{"formula": "NiAs-type CoS", "sg": "P63/mmc", "xc": "r2SCAN", "remark": "In frozen waves, with the same functional and other k-points, the mode nearest to the one at 643i cm⁻¹ lies at 354i, so that frequency is doubtful", "elastic bulk modulus [GPa]": 107}
{"formula": "ScSi on GaSb(001)", "xc": "r2SCAN", "γ_int [J/m^2]": -0.19}
{"formula": "Ca2CuAg3", "sg": "Fmmm", "xc": "r2SCAN", "density of states at the Fermi level [per eV per atom]": 0.36}
{"formula": "Mg2HgZn3Se6", "sg": "P3m1", "xc": "HSEsol", "electron effective mass [m₀]": 0.13}
{"formula": "Ba2HgF6(10-10) surface", "sg": "P-3m1", "xc": "r2SCAN", "remark": "perhaps lowered by a distortion", "surface energy [J/m^2]": 0.40}
{"formula": "rock-salt ScSb", "sg": "Fm-3m", "xc": "r2SCAN, harmonic", "phonon cutoff frequency from r2SCAN [cm^-1]": 244, "lowest r2SCAN vibrational frequency among modes that double the unit cell (negative for an imaginary mode) [cm^-1]": 73, "ω_upper/ω_lower of the lowest phonon gap (r2SCAN, 1 for no gap)": 1.15}
{"formula": "MnSnTe2", "sg": "R-3m", "case": "at 300 K", "xc": "r2SCAN+rVV10", "cutoff frequency for 50% of the phonon heat transport [cm^-1]": 50, "cutoff frequency for 90% of the phonon heat transport [cm^-1]": 98}
{"formula": "BaAl2Ge2", "sg": "I4/mmm", "xc": "r2SCAN", "ε_2^inter(0.5 eV)": 27, "ε_2^inter(0.75 eV)": 9.8, "ε_2^inter(1 eV)": 6.7, "ε_2^inter(1.25 eV)": 5.5, "ε_2^inter(1.5 eV)": 11, "ε_2^inter(2 eV)": 18}
{"formula": "Ba2NF", "sg": "P-3m1", "xc": "r2SCAN", "K/G": 2.36, "P-wave velocity V_P [km/s]": 3.72, "transverse speed of sound [km/s]": 1.93, "average elastic wave velocity v_m [km/s]": 2.16, "Θ_D [K]": 229, "κ_min [W m⁻¹ K⁻¹]": 0.53}
{"formula": "K3NbSe4", "sg": "Pnma", "case": "W_Nb", "xc": "r2SCAN+rVV10 with HSE06 band edges", "photoluminescence linewidth at 300 K for recombination of a valence-band hole with the defect in charge state 0 [eV]": 0.31}
{"formula": "PbZn4SiTeO10", "sg": "Pnma", "xc": "r2SCAN", "d_NN(Si–O) [Å]": 1.62, "d_NN(Zn–O) [Å]": 1.89, "d_NN(Te–O) [Å]": 1.92, "d_NN(Pb–O) [Å]": 2.30}
{"formula": "CsH2PO3", "sg": "P21/c", "xc": "r2SCAN", "mean atomic volume [A^3/atom]": 16.2, "expt.": "volume = 16.09 Å³/atom (150 K, diffraction)"}